| Crystal | Symmetry | System | Theory | Remark | Result | lab value |
|---|---|---|---|---|---|---|
| PtSSe | C2/m | sheet, 4 layers | HSE06+D3 | doubtful: the k-mesh, or the interpolation on it, may be too coarse | cleavage energy 0.40 J/m2 | - |
| Cu$_{4}$BaAs$_{2}$ | R$\bar{3}$m, rhombohedral | (10$\bar{1}$1) surface, Cu-terminated, with As beneath | r2SCAN | - | work function 3.58 eV | - |
| YSeF | P$\bar{6}$m2, hexagonal | - | LDA | - | volume 17.2 Å³/atom | YSeF (Pnma): volume 21.28 Å³/atom (diffraction) |
| InAu2Sb | Pm | - | r2SCAN | - | volume 22.1 Å³/atom | - |